- Ru(0001)/RuSi(110) interface: r2SCAN+rVV10 interfacial cleavage energy 4.88 J/m^2, W_adh (upper limit 2 × metal surface energy) 4.88 J/m^2, Young's contact angle 60 degrees, interfacial distance 2.04 Å
- Sc2CoPtC (P4/mmm): r²SCAN NN Co–C separation 1.81 Å, NN Sc–C separation 2.26 Å, NN Sc–Pt separation 2.90 Å
- glassy SiO0.4N1.07: r2SCAN+rVV10 (remark: a learned potential made the glass) electronic dielectric constant 3.56, static dielectric constant 7.66
- AuPt2Ge4 (#166): r²SCAN interband imaginary permittivity ε″ at 3 eV 15, interband imaginary permittivity ε″ at 5 eV 7.1
- NpSc2NiO8 (#12): r2SCAN+U absolute value of the nuclear quadrupole coupling constant of scandium 15.1 MHz, maximum scandium nuclear quadrupole resonance (NQR) frequency 2.93 MHz
- Ga3Au2IrZrHf2 (#38), 193Ir Mössbauer spectrum: r²SCAN isomer shift at Ir nuclei with respect to a metallic Ir absorber 0.99 mm/s
- PbHfO3 (Ima2): DD-r2SCANH theoretical Eg 3.92 eV [observed: PbHfO3 (perovskite, Pbam): band gap = 3.4 eV (optical measurement)]
- Mo2MgO5 (#63), (110) face, top layer 2 O, then O: r2SCAN+U surface formation energy 0.82 J/m^2